Formula	Symmetry	System	Theory	Remark	Result	measured
PbAu2F8	I422	-	r²SCAN	-	field gradient's asymmetry (Pb) 0.00; field gradient Vzz (F) 21.9 ×10²¹ V/m²; field gradient's asymmetry (F) 0.11	-
ordered Ge0.4375Si0.5625	Pm	-	r²SCAN shifted to the HSE06 gap	-	refractive index at 589 nm (along b) 4.10; refractive index at 589 nm (along a) 4.10; refractive index at 589 nm (along c) 4.14	-
pyrope (Mg3Al2Si3O12)	-	-	r²SCAN	-	volume 9.3 Å³/atom	volume = 9.40 Å³/atom (diffraction)
caesium hydroxide	Pnma	-	r²SCAN	-	elastic constant (C11) 31.3 GPa; elastic constant (C12) 16.7 GPa; elastic constant (C13) 16.5 GPa; elastic constant (C22) 39.7 GPa; elastic constant (C23) 11.0 GPa; elastic constant (C33) 35.7 GPa	-
BaLaAlO4	P2_12_12_1	-	the Bethe-Salpeter equation for an X-ray absorption spectrum (on r²SCAN's bands)	at one of O's 4 sites	cross-section at the first peak of the O K edge by the Bethe-Salpeter equation 2.14 Mb	-
Cs3(SeO4)F	I4/mcm	-	r²SCAN + spin-orbit coupling	-	valence spin splitting 0.00 meV; valence spin splitting coefficient α 0.00 eV Å; conduction spin splitting 0.00 meV; conduction spin splitting coefficient α 0.00 eV Å	-
MgCd2O3	P3m1	-	HSE06	-	calculated smallest direct gap 1.435 eV	-
bixbyite yttrium(III) oxide	-	Mn_i migration, 2+ charge state, unpaired electrons: 5	r²SCAN	-	migration barrier (in all three dimensions) 0.62 eV	-
La2NiGaO6	P21/c	-	r²SCAN+U	-	electrons per atom (filled shells, La 5d) 1.1; band centre from the valence band top (filled shells, La 5d) -3.14 eV; electrons per atom (filled shells, La 4f) 0.2; band centre from the valence band top (filled shells, La 4f) -2.29 eV; electrons per atom (filled shells, Ni 3d) 8.0; band centre from the valence band top (filled shells, Ni 3d) -3.73 eV	-
Ba2AlTaO6	Fm-3m	electrons	HSE06 + spin-orbit coupling	-	Seebeck coefficient at 600 K (doping 1e+18 per cm³) -687 μV/K; Seebeck coefficient at 600 K (doping 1e+19 per cm³) -489 μV/K; Seebeck coefficient at 600 K (doping 1e+20 per cm³) -297 μV/K; Seebeck coefficient at 600 K (doping 1e+21 per cm³) -138 μV/K	-
Cu3VTe2Se2	Cmm2	-	r²SCAN + spin-orbit coupling	The undoped crystal's own electrons and holes change the coefficient by 10 μV/K or more up to 10¹⁸ per cm³ at 600 K and up to 10¹⁹ at 900 K, and the second set's often at heavier doping and lower temperature too. Those values hang on the gap, and on giving electrons and holes the same relaxation time. r2SCAN usually makes a gap too narrow	undoped Seebeck coefficient (a, 600 K) 393 μV/K; undoped Seebeck coefficient (a, 900 K) 288 μV/K; undoped Seebeck coefficient (b, 600 K) 361 μV/K; undoped Seebeck coefficient (b, 900 K) 312 μV/K; undoped Seebeck coefficient (c, 600 K) 379 μV/K; undoped Seebeck coefficient (c, 900 K) 284 μV/K	-
tungsten dioxydichloride	Pmc2_1	hole carriers	HSE06 + spin-orbit coupling	-	Seebeck coefficient at 600 K (doping 1e+18 per cm³) 812 μV/K; Seebeck coefficient at 600 K (doping 1e+19 per cm³) 614 μV/K; Seebeck coefficient at 600 K (doping 1e+20 per cm³) 416 μV/K; Seebeck coefficient at 600 K (doping 1e+21 per cm³) 225 μV/K	-
HfNb2	I4/mmm	-	r²SCAN	-	colour CIELAB (L*) 79; colour CIELAB (a*) 3; colour CIELAB (b*) 2; colour CIELAB (C*) 4	-
Pt2InSe3	P-3m1	-	r²SCAN	-	field gradient Vzz (In) -5.56 ×10²¹ V/m²; field gradient's asymmetry (In) 0.00; quadrupole coupling size (In) 104 MHz; highest NQR line (In) 17.3 MHz; field gradient Vzz (Se) -7.64 ×10²¹ V/m²; field gradient's asymmetry (Se) 0.56	-
NiZr2N3	P21/m	(10-1) surface	r²SCAN	-	surface ionization energy 3.95 eV	-
niobium hemicarbide	P-3m1	-3.6% uniaxial strain along [0001]	MS1	-	volume 13.7 Å³/atom	-
MgCdPtO4	Imma	-	HSE06	-	calculated band gap 2.67 eV	-
La3Ta2N6	I4/mmm	-	r²SCAN	-	plasma frequency 2.78 eV; rms Fermi velocity 5.48 ×10⁵ m/s; resistivity times mean free path 38.8 ×10⁻¹⁶ Ω m²; lowest plasma frequency 0.39 eV; highest plasma frequency 3.40 eV; resistivity times mean free path along best axis 26.3 ×10⁻¹⁶ Ω m²	-
BaB2Se4	Cc	Be replacing B, site 4a at 0.08 0.48 0.91	r²SCAN+rVV10 with HSE06 band edges	further charges may be stable	zero phonon line (electron capture at charge 0) 2.25 eV; relaxation energy (electron capture at charge 0) 0.73 eV; mean phonon energy (electron capture at charge 0) 31 meV; lower bound on the Huang Rhys factor (electron capture at charge 0) 23.8; classical barrier to nonradiative capture (electron capture at charge 0) 0.79 eV; emission peak if radiative (electron capture at charge 0) 1.52 eV	-
Ni2Mn3O8	Pmn2_1	-	r²SCAN+U	-	electron density of states mass 1.7 m_e; effective density of conduction states at 300 K 5.7e+19 per cm³; distance to the next conduction band of its spin 0.00 eV; distance to the conduction bottom of the other spin 0.55 eV; hole mass 8.9 m_e; hole density of states mass 11 m_e	-
ZnTe–HgCdSe (6.25% Hg) heterointerface, coherently strained to (110)-oriented ZnTe	-	-	HSE06 + spin-orbit coupling	-	electron barrier from the first layer into the second -1.424 eV; hole barrier from the first layer into the second 0.693 eV; calculated first layer's gap 1.989 eV; calculated second layer's gap 1.258 eV	-
WO(P2O7)	C2/m	-	r²SCAN+rVV10	-	volume 12.1 Å³/atom	-
Co5Al6	Immm	-	PET-OMat-S (machine-learned potential)	-	lowest optical phonon at the zone centre (negative if imaginary) 147.0 cm⁻¹	-
AlSiP	R3m	-	r²SCAN	-	formation energy -0.44 eV/atom	-